Computed values

KSe4TaTl2 (I-42m, #121) / DFT-PBEsol / mean atomic volume: 30.3 Å3/atom
Co10Mn4Si5V (R-3m, #166) / DFT-r2SCAN / mean atomic volume: 11.0 Å3/atom
Au2CuZr6 (Fmmm, #69) / DFT-PBEsol / mean atomic volume: 20.0 Å3/atom
PtN2 (Pa-3), -1.5% biaxial strain in the (111) plane / DFT-HSE06 / mean atomic volume: 9.0 Å3/atom
Au2InSe5Y (P1, #1) / r2SCAN+rVV10 / mean atomic volume: 26.7 Å3/atom
chalcopyrite-type CuN2P, uniaxial strain ∥ [110]: +1.5% / SG4 / mean atomic volume: 9.5 Å3/atom
Co5RuW2 (Amm2, #38), uniaxial strain ∥ [010]: +1.5% / PET-OMat-S (machine-learned potential) / mean atomic volume: 12.1 Å3/atom
HfIn2Rh4Si (P4/mmm, #123) / DFT-HSE06 / mean atomic volume: 15.5 Å3/atom
OPb (Fm-3m, #225) / AM05 / mean atomic volume: 17.8 Å3/atom [experimental value: OPb (P4/nmm): volume 19.64 Å³/atom (diffraction)]
Cu2Li2NaO4 (C2/m, #12) / DFT-r2SCAN / mean atomic volume: 10.4 Å3/atom
Ni3PdPt4 (I4/mmm, #139), under biaxial strain of +0.5% in the (110) plane / EAM (force field) / mean atomic volume: 13.3 Å3/atom
C3NbV5 (C2/m, #12) / DFT-r2SCAN / mean atomic volume: 11.6 Å3/atom